- AuGaSn (space group F-43m): HSE06 calculated E_gap 0.0 eV
- AlNi5Se8 (space group F-43m): HSE06 calculated E_gap 0.0 eV
- Ag8Al15Cu8S32Tl (space group P-4): r2SCANh calculated E_gap with SO coupling 1.71 eV, ρ 3.91 g/cc, energy relative to the most stable decomposition products 40 meV atom⁻¹
- BF4In (space group Pmn2_1): r2SCAN refractive index n_a (E ∥ a) 1.542, refractive index for light polarized along the b axis 1.530, n_c 1.540
- BaIn6Ga2 (space group P4/mmm): r2SCAN CIE L* 90, redness (a*) -2, CIELAB b* (+ yellow, − blue) 2, C*_ab 2
- MgO32Sn4Sr23 (110) (space group Cmmm): r2SCAN surface formation energy 0.6 J m⁻²
- Cs3I5Mn (space group I4/mcm): HISS calculated largest E_g near the Fermi energy 4.799 eV, calculated E_LUMO − E_HOMO 4.799 eV, max. atomic spin moment m_s 4.645 μ_B
- α-Al2O3 (space group R-3c), Cu–C complex (Cu_{i}–C_{O}): r2SCAN (remark: the host may rearrange around C_O–Cu_i(-3); a level of C_O–Cu_i may be missing) metastable (2-/3-) level relative to the valence band maximum 6.61 eV
- Ca3HgZn3 (space group Imm2): PBEsol density of states within about 0.2 eV of the Fermi energy 0.730 states/eV per atom
- DyNbO4 (space group C2/c): r2SCAN m_e* (DOS) 3.6 m_0, effective conduction band density of states (300 K) 1.7e+20 per cm³, gap to the next-higher conduction band 0.00 eV, hole mass 2.2 m_0, m_dh* 2.7 m_0, effective density of states in the valence band at 300 K 1.1e+20 per cm³
- thortveitite-type In2O7Si2 (110), top layer 2 O, then In: r2SCAN surface formation energy 1.1 J m⁻²
- BeHgTe2 (space group P-4m2): r2SCAN and r2SCAN+rVV10 (remark: signs depend on the cell's orientation) r51 10.3 pm/V, r13 3.53 pm/V
- Na2S6SeV3 (space group Amm2): r2SCAN shifted to the HSE06 gap index of refraction for a-polarized light (589 nm) 4.31, refractive index n along [010] at λ = 589 nm 2.88, real part of the refractive index for E ∥ c at 589 nm 2.28
- Ge2SSe3Sn2 (space group Pm), +2% biaxial strain parallel to (001): rev-vdW-DF2 E_strain 4.946 meV atom⁻¹, average of the two in-plane principal stresses (tension taken as positive) 1.456 GPa
- Cl8CsOsRb2 (space group P2/m): r2SCAN+rVV10 DOS at the Fermi level (SOC included) 0.65 per eV per atom
- SbSe3Y4 (space group I4/mmm): r2SCAN+rVV10 average Bader charge of Y 1.70 e, average Bader charge of Sb -1.94 e, average Bader charge of Se -1.63 e
- CuIrMg3 (space group Cmcm): PET-OMat-S (machine-learned potential) lowest optical phonon frequency at Γ (imaginary shown as negative) 42.05 cm^-1
- SnTe (space group Pnma): HSE06 calculated smallest direct gap 0.95 eV, calculated E_gap with SO coupling 0.37 eV; vs measured: SnTe (Fm-3m): band gap 0.2 eV; SnTe (NaCl type, Fm-3m): band gap 0.3 eV
- Ir2MgV (space group P4/mmm): r2SCAN average Bader volume per Mg atom 5.1 Å³, average Bader volume per V atom 8.5 Å³, average Bader volume per Ir atom 22.0 Å³
- Al4As4GaP (space group R3m): SCAN direction-averaged hole mass m_h (harmonic mean) 0.246 m_0
- B2Ba2HgO6 (space group Aea2): r2SCAN0 clamped-ion dielectric permittivity ε(∞) 2.73, frequency of the lowest Γ-point optical mode 43 cm^-1, highest Γ-point phonon frequency including LO–TO splitting 1440 cm^-1
- CCr2Ga MAX phase: PBEsol (remark: the magnetic order is undecided) net magnetization 0.0 μB/atom
- Ga3Rh4Ti (space group P4/mmm): r2SCAN reflectivity for light of wavelength 450 nm 52 %, reflectivity for light of wavelength 550 nm 53 %, reflectivity for light of wavelength 633 nm 47 %, reflectivity for light of wavelength 650 nm 46 %
- LiTbTe2 (space group P-3m1): r2SCAN+rVV10 shifted to the HSE06 gap ordinary index n_o at 589 nm (E ⊥ c) 3.53, real part of the refractive index for E ∥ c at 589 nm 3.22
- CoMn2O9Sr4 (space group P1): r2SCAN+U one-dimensional rms displacement of Sr atoms at 0 K 0.039 Å, one-dimensional rms displacement of Co atoms at 0 K 0.048 Å, one-dimensional rms displacement of Mn atoms at 0 K 0.035 Å, one-dimensional rms displacement of O atoms at 0 K 0.059 Å
- CaCl5InTl2 (space group Cmc2_1): r2SCAN+rVV10 EFG V_zz (Ca) -0.87 ×10²¹ V/m², calcium electric field gradient (EFG) asymmetry parameter 0.96, Ca quadrupolar coupling constant C_Q (absolute value) 0.861 MHz, highest-frequency Ca NQR line 0.166 MHz, EFG V_zz (In) 4.53 ×10²¹ V/m², indium electric field gradient (EFG) asymmetry parameter 0.87
- MnCo3 (space group I4/mmm): r2SCAN plasma frequency 5.99 eV, root-mean-square Fermi velocity 5.18 ×10⁵ m/s, ρλ 9.45 ×10⁻¹⁶ Ω m², minimum unscreened plasma frequency 5.85 eV, largest principal value of ω_p 6.05 eV, resistivity scaling figure of merit ρλ for the best axis 8.43 ×10⁻¹⁶ Ω m²
- Al8As3P5 (space group Pm): PBEsol (remark: doubtful) ε(0) 11
- CrCs2O4 (space group Pnma): r2SCAN elastic modulus c11 42.9 GPa, elastic modulus c12 18.1 GPa, elastic modulus c13 17.2 GPa, elastic modulus c22 42.0 GPa, elastic modulus c23 16.9 GPa, elastic modulus c33 39.4 GPa
- N2Si (space group Pa-3): HSE06+BSE binding energy of the first direct exciton 0.344 eV, n(589 nm) with excitonic effects 2.321
- B12H12Na2 (space group P2_1/c): HSE06 calculated smallest direct gap 6.83 eV
- SrMgSb (space group I4/mmm): r2SCAN (remark: without LO-TO splitting) top zone-centre optical mode 227 cm^-1